Compound & Symmetry & Case & Method & Volume per atom [Å3/atom] & observed \\
\hline
NiCo2Pd & P4mm & - & GGA-PBEsol & 12 & - \\
1T-titanium disulphide & P-3m1, no. 164 & - & r²SCAN+D3(BJ) & 19 & volume = 18.96 Å³/atom (diffraction) \\
La2Co2Zn3 & C2/m & - & r²SCAN & 19 & - \\
zinc indium fluoride ZnInF3 & Pm-3m, no. 221 & - & r²SCAN & 14 & - \\
europium aluminum germanide EuAl2Ge2 & P-3m1, no. 164 & - & r²SCAN & 22 & volume = 22.51 Å³/atom (293 K, diffraction) \\
Ca2Mg3Pd intermetallic & R-3m, no. 166 & - & optPBE-vdW & 25 & - \\
ordered AlP0.8Sb0.2 & I-4, no. 82 & -3% biaxial strain in the (001) plane & r²SCAN & 21 & - \\
YMn2O6 & P-31m & - & r²SCAN+U & 11 & - \\
lanthanum chromium nitride La3Cr2N6 & I4/mmm, no. 139 & - & GGA-PBEsol & 13 & - \\
Br5C2Cl6SeTa & Cmc21, no. 36 & - & PET-MAD-S 1.6+D3(BJ) (machine-learned potential) & 29 & - \\
potassium neodymium vanadium oxide K3NdV2O8 & P21/m, no. 11 & - & r²SCAN & 16 & - \\
In2AlGaTe4 & Cm & - & GGA-PBEsol & 29 & - \\